| Crystal | Space group | System | Method | Cell volume per atom [Å^3/atom] | experiment |
|---|---|---|---|---|---|
| cobalt digermanide | #136 | - | DFT (PBEsol) | 16.3 | - |
| Ac4ThP5 | I4/m | - | r2SCAN+rVV10 | 29.6 | - |
| Ba3SrNi2O8 | Amm2 | - | PET-OMat-S (machine-learned potential) | 15.0 | - |
| SnSiF | #13 | spin-unpolarized | r2SCAN+rVV10 | 20.2 | - |
| TbBS3 | #33 | - | r2SCAN meta-GGA | 19.3 | volume 19.09 Å³/atom (298 K, diffraction) |
| wolframite-type InVO4 | P2/c | -1% biaxial strain in the (100) plane | DFT (PBEsol) | 10.9 | unstrained InVO4 (Cmcm): volume 13.53 Å³/atom (diffraction) |
| Y3Mg3AuZn2 | #189 | - | r2SCAN meta-GGA | 22.7 | - |
| ScTi3N5 | #8 | - | r2SCAN meta-GGA | 10.9 | - |
| Ca4Pt4Si3Ge | R3 | - | HSE12s | 21.6 | - |
| Sc6Ru5Ge | Immm | - | r2SCAN meta-GGA | 16.6 | - |
| ordered In0.75Ga0.25As | #25 | - | WC | 27.3 | - |
| SnS0.75Se0.25 | Pnma | random alloy | r2SCAN+rVV10 | 25.3 | - |